r²SCAN with HSE06 band edges predicts that S on the O site in o-phosphorus(V) oxide (16b position, fractional coordinates 0.08, 0.31, 0.02, optimal growth conditions for forming the defect) (remark: further charges may be stable) has a ΔH_f (E_F = E_VBM + E_g/2) of 0.53 eV. PBEsol gives cobalt platinum fluoride (CoPtF6) (R-3) (3 GPa) a maximum atom-resolved spin moment of 2.581 Bohr magnetons. r²SCAN+rVV10 predicts that the 119Sn Mössbauer parameters of SnS2 (stannic sulfide) (R-3m) has an isomer shift (IS) at the Sn site relative to CaSnO3 or SnO2 of 1.07 mm/s, a Mössbauer quadrupole splitting of tin of -0.07 mm/s, a principal EFG component V_zz at the Sn site of 0.83 ×10²¹ V/m² and a Sn quadrupolar asymmetry parameter η_Q of 0.00. r²SCAN gives intermetallic ZrCo4Ga3 (R-3m) a magnetization M of 0.00 μB/atom. SOGGA gives Ca3N2 (tricalcium dinitride) (P-3m1) a frequency of the lowest Γ-point optical mode (negative values denote imaginary frequencies) of 123.9 cm^-1. r²SCAN+rVV10 gives a random alloy of Pb0.867Hg0.133Te (Fm-3m) a mean nearest-neighbour Pb–Te distance of 3.25 Å and a mean nearest-neighbour Hg–Te distance of 3.18 Å. r²SCAN gives Ca2Ir4Ga3Ge (P-4m2) an orbital-resolved DOS at E_F for Ca 3d (eV⁻¹ per Ca atom) of 0.21, an orbital-resolved DOS at E_F for Ir 5d (eV⁻¹ per Ir atom) of 0.39, an orbital-resolved DOS at E_F for Ga 4s (eV⁻¹ per Ga atom) of 0.058, an orbital-resolved DOS at E_F for Ga 4p (eV⁻¹ per Ga atom) of 0.32, an orbital-resolved DOS at E_F for Ge 4s (eV⁻¹ per Ge atom) of 0.044 and an orbital-resolved DOS at E_F for Ge 4p (eV⁻¹ per Ge atom) of 0.37. r²SCAN predicts that intermetallic Ca4ZnAl3 (Pmm2) has a C44 of 38.9 GPa, a C55 of 21.4 GPa and a C66 of 38.5 GPa. HSE06 predicts that the (10-1) face of PSe (P21/c) (outermost layer Se, subsurface P, from the bulk band edges) has a surface ionization potential of 6.09 eV. r²SCAN with HSE06 band edges gives Be on the Al site in corundum (aluminium oxide) (at the chemical potential limit most favorable to the defect) a ΔH_f (E_F = E_VBM + E_g/2) of 0.34 eV. PET-OMat-S (machine-learned potential) gives Au6BBi2 (Fm-3m) a frequency of the lowest Γ-point optical mode (negative values denote imaginary frequencies) of 14.68 cm^-1. r²SCAN gives zinc platinum rhodium oxide (ZnPt2RhO6) (Cmmm) a bare conduction-electron plasma energy E_p of 2.25 eV, a lowest of the three principal unscreened plasma energies of 0.76 eV, a lowest-energy plasmon of 1.30 eV, an above-plasmon transparency window width of 0.03 eV, a solar absorptance of an opaque sample of 65 % and a VLT (10 nm film) of 51 %. r²SCAN+U predicts that Na2Fe(SO4)2·2H2O (P21/c) has a slope of E_g versus pressure of -3.3 meV/GPa, a computed ∂E_g/∂(ln V) of 0.15 eV, a computed a_V (lowest direct gap) of 0.17 eV, a normalized volume derivative of the magnetic moment, (V/M)(dM/dV) of 0.00 and a K of 45.6 GPa. r²SCAN predicts that wolframite indium orthotantalate ((001)-plane biaxial strain: -1%) has a total energy per atom referenced to zero strain of 2.584 meV per atom and an average in-plane stress (tensile positive) of -3.145 GPa. LDA+SOC predicts that intermetallic AuSn2 (R-3m) has an electronic DOS in a window of about ±0.2 eV centered on the Fermi energy of 0.505 states/eV per atom and a mean magnitude of the group velocity on the Fermi surface of 8.981 10⁵ m/s. r²SCAN+D3(BJ) gives C7H5N3O6 (P-1) (remark: doubtful: the cell isn't fully relaxed) an average electron effective mass of 3.90 m0. PBEsol gives strontium silver telluride (SrAg2Te2) (P-3m1) an average electron effective mass of 0.09 m0. r²SCAN with HSE06 band edges gives Sn on the In site in Mg2InSbN4 (Pmn21) (reservoirs: phases into which the host would decompose) a defect formation energy of the +1 charge state for E_F at the valence band edge of -1.58 eV and a defect formation energy of the 0 charge state for E_F at the valence band edge of 0.63 eV. r²SCAN predicts that cadmium platinum oxide (CdPt3O6) (Cmmm) has a one-dimensional r.m.s. amplitude of vibration of cadmium atoms at 0 K of 0.036 Å, a one-dimensional r.m.s. amplitude of vibration of platinum atoms at 0 K of 0.024 Å and a one-dimensional r.m.s. amplitude of vibration of oxygen atoms at 0 K of 0.049 Å. r²SCAN+U+rVV10 predicts that CuBr2 (copper dibromide) (C2/m) has a first-neighbor distance r(Cu–Br) of 2.42 Å. r²SCAN gives La2CuZn (Fm-3m) an orbital-resolved DOS at E_F for La 5d (eV⁻¹ per La atom) of 1.49, an orbital-resolved DOS at E_F for La 4f (eV⁻¹ per La atom) of 0.11, an orbital-resolved DOS at E_F for Cu 3d (eV⁻¹ per Cu atom) of 0.25 and an orbital-resolved DOS at E_F for Zn 3d (eV⁻¹ per Zn atom) of 0.022. r²SCAN gives La6Sn2Si (Amm2) a magnetization M of 0.10 μB/atom. HSE06 predicts that Be on the B site in Ba3Si2B6O16 (P-1) (site multiplicity 2, Wyckoff letter i, coordinates 0.32, 0.76, 0.3) has an ε(+/0) − E_v of 0.17 eV, an E_c − ε(+/0) of 7.20 eV, an ε(0/-) − E_v of 0.98 eV and an E_c − ε(0/-) of 6.39 eV. r²SCAN+rVV10 gives C16H12N2OS (P-1) a hole effective mass m_h* at 3° from [010] of 10 m0 and a hole mass along an axis tilted 16° from [10−1] of 13 m0. r²SCAN+U gives CdNi2AsO6 (P1) a conduction-band effective mass at 2° from the a axis of 3.7 m0 and an effective mass m_n* for electrons 3° away from the c axis of 9.6 m0. r²SCAN + SOC gives cesium palladium bromide (Cs3PdBr5) (P4/mbm) a valence-band spin splitting of 0.00 meV, a coefficient α of the SOC-induced valence-band spin splitting of 0.00 eV Å, a conduction-band spin splitting Δ_c of 0.00 meV and a CB spin-splitting coefficient α of 0.00 eV Å. r²SCAN gives TiMnIr2 (P4/mmm) a plasma frequency of 4.00 eV, a r.m.s. Fermi speed of 5.39 ×10⁵ m/s, a ρ_0 × λ of 17.5 ×10⁻¹⁶ Ω m², a lowest Drude plasma frequency of 3.45 eV, a highest plasma frequency ω_p in any direction of 4.92 eV and a figure of merit ρλ along the optimal transport axis of 11.8 ×10⁻¹⁶ Ω m². r²SCAN gives Pb2InTaO6 (lead indium tantalate) (C2/m) a first-neighbor distance r(Ta–O) of 1.98 Å, a first-neighbor distance r(In–O) of 2.16 Å and a first-neighbor distance r(Pb–O) of 2.58 Å. r²SCAN predicts that a neutral Ge vacancy in Ca3Sc2Ge3O12 (Ia-3d) (Ge-rich) has a total magnetic moment change ΔM of 0.0 Bohr magnetons. r²SCAN with HSE06 band edges gives La on the Sr site in strontium gallium nitride (Sr3GaN3) (P63/m) an ε(+/0) − E_v of 1.41 eV and an E_c − ε(+/0) of 0.02 eV. the RPA on the volume (on PBEsol's orbitals) predicts that Na2Ti3O7 (disodium trititanate) (P21/m) has a RPA atomic volume of 12.09 Å3/atom. Measurements on it find a volume of 12.16 Å³/atom (diffraction). r²SCAN+rVV10 gives strontium thallium nitride (Sr2TlN) (Cmcm) a N(E_F) including spin-orbit coupling of 0.29 per eV per atom.